Calculated properties

r2SCAN+rVV10 run on Ca2Cu3 (P-3m1) finished: cell volume per atom = 23.3 A^3/atom
r2SCAN meta-GGA run on LaCoAl5 (P4/mmm) finished: cell volume per atom = 18.4 A^3/atom
r2SCAN meta-GGA run on TiPdO4 (I41md, No. 109) finished: cell volume per atom = 10.6 A^3/atom
rMS-RPBEl run on Sc2S (P-3m1, No. 164) finished: cell volume per atom = 21.3 A^3/atom
r2SCAN meta-GGA run on ordered Mg0.5Zn0.5F2 (I-4m2, No. 119) finished: cell volume per atom = 12.4 A^3/atom
r2SCAN+U run on Li2Mn2(SO4)3 (Pbcn) finished: cell volume per atom = 12.8 A^3/atom
r2SCAN+rVV10 run on C12H8INO2 (Fdd2, No. 43) finished: cell volume per atom = 10.8 A^3/atom; vs experimental value: volume 11.64 Å³/atom (293 K, diffraction)
r2SCAN+D4 run on In4Ba5Te4S7 (Imm2, No. 44) finished: cell volume per atom = 31.9 A^3/atom; vs experimental value: volume 31.43 Å³/atom (293 K, diffraction)
HSE06 hybrid DFT run on Zn2CaAs2 (P-3m1, No. 164) finished: cell volume per atom = 21.2 A^3/atom; vs experimental value: volume 21.03 Å³/atom (diffraction)
r2SCAN meta-GGA run on Pd5ZrMg4 (P4/mmm, No. 123) finished: cell volume per atom = 16.2 A^3/atom
DFT-LDA run on Zn2BaSi (R-3m, No. 166) finished: cell volume per atom = 21.9 A^3/atom
r2SCAN meta-GGA run on U3AlRb2O12 (R-3m, No. 166) finished: cell volume per atom = 17.1 A^3/atom
r2SCAN meta-GGA run on PtSTe (F-43m) finished: cell volume per atom = 25.2 A^3/atom
r2SCAN+rVV10 run on ThCuI (P-3m1, No. 164) finished: cell volume per atom = 29.4 A^3/atom
r2SCAN+U+rVV10 run on Rb2CoBr5 (Pmmm) finished: cell volume per atom = 33.0 A^3/atom
r2SCAN+rVV10 run on Sc2BeC2 (I4/mmm) finished: cell volume per atom = 12.6 A^3/atom
SevenNet-l3i5+D3(BJ) (machine-learned potential) run on CdHg3S4 (R3m), -1.2% uniaxial strain along [11-20] finished: cell volume per atom = 25.8 A^3/atom
r2SCAN+SOC run on ThSi2-type yttrium disilicide (I41/amd, No. 141), +1.5% biaxial strain parallel to (110) finished: cell volume per atom = 19.6 A^3/atom; vs experimental value: unstrained YSi2 (P6/mmm): volume 17.53 Å³/atom (diffraction)
rev-vdW-DF2 run on TiSe5 (Cmcm, No. 63) finished: cell volume per atom = 24.2 A^3/atom
HSE06 hybrid DFT run on CaSrLi3PN4 (P21, No. 4) finished: cell volume per atom = 12.1 A^3/atom
MACE-MPA-0 (machine-learned potential) run on Nb2SrO5 (Cmmm, No. 65) finished: cell volume per atom = 13.0 A^3/atom
PET-OMAD-S+D3(BJ) (machine-learned potential) run on ordered In0.25Al0.625Ga0.125Te0.5S0.5 (Cm, No. 8) finished: cell volume per atom = 24.8 A^3/atom
r2SCAN meta-GGA run on ordered Ba0.5Sr0.5ZnSn (P-3m1, No. 164) finished: cell volume per atom = 29.9 A^3/atom
r2SCAN meta-GGA run on ordered CuIn0.5Ga0.5SeTe (C2, No. 5), +3% biaxial strain parallel to (001) finished: cell volume per atom = 27.0 A^3/atom